Calculated properties

PBEsol+D3 run on CaOSeZn (P63mc) finished: formation enthalpy = -1.9 eV per atom
SevenNet-l3i5 (machine-learned potential) run on La4ScSbSe2 (P2/m) (remark: doubtful: it relaxed to a cell whose proportions differ from the given one's by over 8%) finished: formation enthalpy = -1.1 eV per atom
DFT (r2SCAN) run on In3Ir2Zr3 (P-62m) finished: formation enthalpy = -0.7 eV per atom
optB88-vdW run on Se10Ti4Zr (P-3m1) (remark: doubtful: it includes the strain energy of another functional's geometry) finished: formation enthalpy = -1.2 eV per atom
r²SCAN+rVV10 run on anticotunnite cesium selenide finished: formation enthalpy = -1.3 eV per atom
DFT (r2SCAN) run on Hf4InSnN2 (P-6m2) finished: formation enthalpy = -1.1 eV per atom
hybrid DFT (HSE06) run on NbO4V (Pbcn) finished: formation enthalpy = -2.8 eV per atom
DFT (r2SCAN) run on Au2Be (I4/mmm) finished: formation enthalpy = -0.1 eV per atom
SCAN run on ZrTiSi (P-62m) (remark: doubtful: it includes the strain energy of another functional's geometry) finished: formation enthalpy = -0.8 eV per atom
DFT (r2SCAN) run on H2O3PSeTl (Cm) finished: formation enthalpy = -1.3 eV per atom
r²SCAN+rVV10 run on CuPd (R-3m) (remark: doubtful: it includes the strain energy of another functional's geometry) finished: formation enthalpy = -0.1 eV per atom [lab value: CuPd (Pm-3m): formation enthalpy -25.3 kJ/mol]
r²SCAN+D3(BJ) run on AuBiSr (I41md) finished: formation enthalpy = -0.8 eV per atom
TM run on MgPd2Y (P4/mmm) finished: formation enthalpy = -0.7 eV per atom
DFT (PBEsol) run on GaIr2Mn (P4/mmm) finished: formation enthalpy = -0.3 eV per atom
r²SCAN+U+rVV10 run on Be2Cl6Cu (C2/c) finished: formation enthalpy = -1.3 eV per atom
hybrid DFT (HSE06) run on tritin tetroxide (Pbam) (remark: doubtful: it includes the strain energy of another functional's geometry) finished: formation enthalpy = -1.4 eV per atom
DFT (r2SCAN) run on AsCo2Sb (Pmmn) finished: formation enthalpy = -0.1 eV per atom
DFT (r2SCAN) run on Au5Ca2Ga3 (Cmc21) finished: formation enthalpy = -0.6 eV per atom
DFT (r2SCAN) run on La2O8Ti2Zn (P-4m2) finished: formation enthalpy = -3.2 eV per atom
DFT (r2SCAN) run on La9Ru2Sn3 (P-3m1) finished: formation enthalpy = -0.6 eV per atom
DFT (r2SCAN) run on Cs2SbTl3 (C2/c) finished: formation enthalpy = -0.3 eV per atom
DFT (r2SCAN) run on Cu2MoO5 (C2/m) finished: formation enthalpy = -1.4 eV per atom
hybrid DFT (HSE06) run on NbO4Ta (P21) finished: formation enthalpy = -2.7 eV per atom
PET-OMat-S (machine-learned potential) run on InPrSe2 (Amm2) finished: formation enthalpy = -1.3 eV per atom
DFT (r2SCAN) run on CaGa5Pt2 (Immm) finished: formation enthalpy = -0.7 eV per atom
r²SCAN+rVV10 run on SeTa3 (P4/ncc) finished: formation enthalpy = -0.4 eV per atom
r²SCAN+rVV10 run on Fr2Hg3Cl8 (Cm) finished: formation enthalpy = -1.3 eV per atom
DFT (LDA) run on Br2CsRb (R-3m) finished: formation enthalpy = -2.0 eV per atom
r²SCAN+rVV10 run on MgP4Pd5 (P4/mmm) finished: formation enthalpy = -0.4 eV per atom
DFT (r2SCAN) run on Ag3Al4 (I4mm) finished: formation enthalpy = 0.0 eV per atom
r²SCAN+rVV10 run on RbAgPu2S4 (Cmcm) finished: formation enthalpy = -1.7 eV per atom
SevenNet-l3i5 (machine-learned potential) run on CaCl6Ti (R-3) finished: formation enthalpy = -1.8 eV per atom